monoclinic RbPbVO4 (P2_1/m, No. 11); DFT-r2SCAN; electron mass (along a): 3.1 m_e; electron mass (along b): 3.7 m_e; electron mass (normal to the ab plane): 39 m_e
monoclinic Li3PtO4 (P2/c, No. 13); DFT-r2SCAN; cohesive energy with spin-orbit coupling: 4.17 eV/atom
Mn7CuO8 (P4/mmm), on the lattice of Mg7CuO8; MACE-MPA-0 (machine-learned potential); elastic constant C44: 61.83 GPa; Poisson's ratio (Hill average): 0.381; longitudinal speed of sound in a polycrystal: 7.627 km/s; transverse speed of sound in a polycrystal: 3.346 km/s; elastic Debye temperature: 528.1 K
hexagonal CePd2In (P6_3/mmc, No. 194); DFT-r2SCAN; largest spin moment within a sphere: 0.95 μB; best other order less best altermagnet: -0.7 meV per magnetic atom; vs observed: ordered moment 0.11 μB (for Ce, In NMR and NQR in the antiferromagnetic state)
monoclinic ordered Hg0.2Zn0.8S0.2Te0.5Se0.3 (C2, No. 5); optPBE-vdW; computed band gap: 0.35 eV
hexagonal SrIr6Si4 (P-6m2, No. 187); DFT-r2SCAN; wavelength (dip in reflectance): 690 nm; reflectance (dip in reflectance): 48 %
tetragonal TaSiP (P4/nmm, No. 129); mBEEF; density of states within about 0.2 eV of the Fermi level: 0.211 states/eV per atom
monoclinic Hf2CuSi2 (31-1) surface (C2/m, No. 12); DFT-r2SCAN; surface energy: 1.97 J/m²
NbRh/AlN (10-10) metal-semiconductor junction; r2SCAN with HSE06 band edges (remark: this method failed its lab check); electron barrier: 2.65 eV; hole barrier: 2.96 eV
orthorhombic Ba5Rh14B10 (Fmmm, No. 69); DFT-r2SCAN; magnetic moment: 0.00 μB per atom
orthorhombic AlTi2O5 (Cmcm, No. 63); r2SCAN+U; bulk over shear modulus: 2.41; longitudinal sound speed: 8.99 km/s; transverse sound speed: 4.65 km/s; mean sound speed: 5.20 km/s; Debye temperature: 698 K; minimum lattice thermal conductivity: 2.1 W/(m K)
tetragonal ordered Sn0.5Ge2Si0.5N4 (I-4, No. 82); r2SCAN0; computed widest gap near the Fermi level: 4.475 eV; computed gap between filled and empty levels: 4.475 eV